First-principles data

When tetragonal Ca₂VO₄ [I4̄2d] is calculated with r²SCAN+U, the separation of the two highest valence bands in the VBM spin channel is 2.71 eV. We ran r²SCAN with HSE06 band edges on an As interstitial defect (Asᵢ) in ferroelectric LiTaO₃ and found that its zero-phonon transition energy for hole capture by the q = +4 defect is 2.92 eV, its dFC (hole capture, initial charge state +4) is 1.37 eV, its luminescence peak if a centre of charge +4 captures a hole radiatively is 1.55 eV and its luminescence band width at room temperature for capture of a hole by the defect with charge +4 is 0.80 eV. We ran r²SCAN+rVV10 on cubic CoSi(100)/high-temperature BaSiO₃(001) and found that its shortest distance across the interface is 2.04 Å and its interfacial dipole energy is 2.60 eV. We ran r²SCAN+rVV10 on monoclinic TlPb₂NpBr₈ [P2/m] and found that its energy above the convex hull is 83 meV atom⁻¹, its cohesive energy Ec is 3.38 eV per atom, its mass per unit volume is 5.61 g/cc and its formation energy with SOC is -1.187 eV per atom. When trigonal TlAgMn₂Br₈ [P3̄] is calculated with r²SCAN+U+rVV10, the Mn quadrupolar coupling constant CQ (absolute value) is 1.78 MHz and the highest ν_NQR(Mn) is 0.533 MHz. When a missing Te atom (V_Te) in orthorhombic Hg₂BeTe₃ [Cmc2₁] (site multiplicity 8, Wyckoff letter b, coordinates 0.15, 0.19, 0.39) is calculated with DD-RSH-CAM, the transition level ε(2+/0) measured from the VBM is 0.38 eV, the transition level ε(2+/0) measured down from the CBM is 1.05 eV, the transition level ε(0/2−) measured from the VBM is 1.13 eV and the transition level ε(0/2−) measured down from the CBM is 0.30 eV. When monoclinic BaGaH₅ [P2₁] is calculated with r²SCAN, the Psp is 30.4 μC/cm², the upper-bound estimate of the polarization reversal barrier Eb is 76.2 meV atom⁻¹, the upper bound to the double-well depth of the polar distortion is 76.2 meV atom⁻¹, the upper limit of the intrinsic coercive field is 53.9 MV/cm and the energy of the nonpolar reference structure relative to the polar phase is 76.2 meV atom⁻¹. We ran AM05 on substitutional Sn on the Sb site (Sn_Sb) in tetragonal ScSbO₄ [I4₁md] (on 1 of 4 sublattice sites) (remark: doubtful: the moment doesn't fit the electron count, so bands are partly filled on this k-mesh) and found that its net spin magnetisation per cell is 0.574 μ_B and its largest atomic spin magnetic moment is 0.108 μ_B. We ran HSEsol on wurtzite GaSb [P63mc] and found that its theoretical band-gap energy is 0.69 eV. Experiment gives GaSb (P63mc) a band gap of 0.84 eV (nanostructure, monochromated valence EELS onset). We ran MN15 on CaV2O4 [Fd-3m] and found that its largest atomic spin magnetic moment is 1.899 μ_B. Measurements on CaV2O4 (low-temperature monoclinic distorted CaFe2O4 type, P21/c) find an ordered moment of 1.3 μB (single crystal, for V, 4.2 K, zero-field 51V NMR). When trigonal Rb₂SnAs₂Se₆ [P3̄] is calculated with r²SCAN+rVV10, the modulus of elasticity in shear is 15 GPa and the Young's modulus E is 38 GPa. When hexagonal Sr₃Ca₃As₄P₂ [P6̄2m] is calculated with r²SCAN and r²SCAN+rVV10, the largest ωLO among the polar modes is 266 1/cm. When Hf5TaFe4 [P4/mmm] is calculated with PET-OMat-S (machine-learned potential), the lowest zone-center optical phonon frequency (negative if imaginary) is 41.30 1/cm. We ran HSE on orthorhombic KEu₂CuS₆ [Fddd] and found that its theoretical smallest direct band-gap energy Eg,dir is 0.49 eV. We ran r²SCAN+rVV10 on orthorhombic YTe₂ [Immm] and found that its mean Bader charge on yttrium atoms is 1.81 e and its mean Bader charge on tellurium atoms is -0.90 e. When triclinic ScCrOTe₂ [P1̄] is calculated with r²SCAN, the bulk modulus B is 28 GPa. When Y5Sn3P [P63/mcm] is calculated with r²SCAN, the C11 is 156 GPa, the C12 is 38.9 GPa, the C13 is 34.9 GPa, the C33 is 96.4 GPa and the C44 is 38.5 GPa. We ran r²SCAN + SOC on conduction electrons in triclinic Zr₂ON₂ [P1] and found that its max. power factor/τ (T = 300 K) is 3.4 ×10¹⁰ W/(m K² s), its max. power factor/τ (T = 600 K) is 9.3 ×10¹⁰ W/(m K² s) and its max. power factor/τ (T = 900 K) is 16 ×10¹⁰ W/(m K² s). We ran r²SCAN+U, at the ground state's structure on triclinic Sr₃P₄O₁₃ [P1̄] and found that its Ce(III) 5d level depth below EC (est.) is 1.57 eV. When the rhombohedral Cs₃Bi₂V₃O₁₂ (0001) surface [R3c] is calculated with r²SCAN, the surface energy is 0.12 J/m2. When orthorhombic TiO(IO₃)₂ [Cmc2₁] is calculated with r²SCAN+rVV10, the C44 is 39.0 GPa, the C55 is 46.7 GPa and the C66 is 38.6 GPa. We ran r²SCAN on the tetragonal Na₄CdOF₄ (001) surface [P4₂/m] and found that its surface energy is 0.47 J/m2. When hexagonal ZrTiZnN [P6₃mc] is calculated with r²SCAN, the net magnetization is 0.00 μB/atom. We ran r²SCAN on NiAs-type BaO and found that its mean on-site force constant Φii of Ba is 100 N/m and its mean on-site force constant Φii of O is 64 N/m. We ran HSE on monoclinic LiAl₂Br₈ [C2/m] and found that its theoretical bandgap Eg for a single spin orientation is 5.43 eV. When tetragonal Rb₂KSbSe₄ [I4̄2m] is calculated with r²SCAN+rVV10, the atomic volume is 33.5 A^3/atom. When cubic Y₄RuAl₁₂ [Im3̄m] is calculated with r²SCAN, the intraband plasma frequency is 3.51 eV, the rms electron group velocity at EF is 4.48 ×10⁵ m/s and the ρλ is 20.1 ×10⁻¹⁶ Ω m². We ran r²SCAN with HSE06 band edges on Si on Sb's site in Ba2NdSbO6 [R-3] (in the growth that favours it most) (remark: further charges may be stable) and found that its formation energy in the 0 charge state with the Fermi level at the valence band maximum is 3.45 eV and its formation energy in the -1 charge state with the Fermi level at the valence band maximum is 4.97 eV. We ran r²SCAN+rVV10 on tetragonal K₂ReCl₄F₂ [I4/mmm] and found that its ab-plane effective electron mass is 9.0 m₀. We ran r²SCAN and r²SCAN+rVV10 on rhombohedral As₂Te₂S [R3̄m] and found that its static dielectric constant κ is 217.0. When Al on Sn's site in MgSnAsP [I212121] is calculated with r²SCAN+rVV10 with HSE06 band edges, the transition level ε(0/−) measured from the VBM is 0.04 eV and the transition level ε(0/−) measured down from the CBM is 1.67 eV. When Fm-3m CeO2(110) on I-42d CuGaS2(110) is calculated with r²SCAN+rVV10, the ideal work of separation is 1.34 J/m2, the shortest distance across the interface is 1.85 Å and the interfacial dipole energy is -2.33 eV.